{"compound": "GaAlNP", "space_group": "R3m", "system": "at 6 GPa", "method": "SCAN+rVV10", "atomic volume [Å³/atom]": 14.7}
{"compound": "SrCaAuP", "space_group": "F-43m", "method": "DFT-LDA", "atomic volume [Å³/atom]": 22.7}
{"compound": "HgCd₃O₄", "space_group": "Pmmm", "method": "DFT-LDA", "atomic volume [Å³/atom]": 13.0}
{"compound": "Zn₅S₃SeTe", "space_group": "R3m", "method": "r²SCAN+SOC", "atomic volume [Å³/atom]": 21.9}
{"compound": "Ca₂SrBr₆", "space_group": "P6̄2m", "method": "r2SCAN meta-GGA", "atomic volume [Å³/atom]": 28.5}
{"compound": "YCu₂Si", "space_group": "Pmmn", "method": "r2SCAN meta-GGA", "atomic volume [Å³/atom]": 16.8}
{"compound": "SiH", "space_group": "R3̄m", "expt.": "SiH (P-3m1): volume = 17.15 Å³/atom (diffraction)", "method": "DFT-LDA", "atomic volume [Å³/atom]": 14.5}
{"compound": "Zr₂N", "space_group": "R3̄m", "method": "HISS", "atomic volume [Å³/atom]": 16.2}
{"compound": "Ce₂H₂I₃Cl", "space_group": "P3m1", "method": "r²SCAN+rVV10", "atomic volume [Å³/atom]": 27.2}
{"compound": "In5PAs4", "space_group": "I-4m2", "method": "DFT-LDA", "atomic volume [Å³/atom]": 27.1}
{"compound": "CsBe₄As₃", "space_group": "P4/mmm", "system": "-1.5% uniaxial deformation along [001]", "method": "PBEsol+D3", "atomic volume [Å³/atom]": 17.8}
{"compound": "AgGe₂Br₅", "space_group": "C2/m", "method": "r²SCAN+rVV10", "atomic volume [Å³/atom]": 28.6}
{"compound": "Ti₈Ir₂Ga", "space_group": "C2/m", "method": "DFT (PBEsol)", "atomic volume [Å³/atom]": 15.4}
{"compound": "LiFeAsO₄", "space_group": "I4̄", "method": "r²SCAN+U", "atomic volume [Å³/atom]": 13.2}
{"compound": "RbCdMoF₆", "space_group": "Imma", "method": "r²SCAN+U", "atomic volume [Å³/atom]": 18.7}
{"compound": "Hg2STe", "space_group": "Pmc21", "method": "DFT-LDA", "atomic volume [Å³/atom]": 29.1}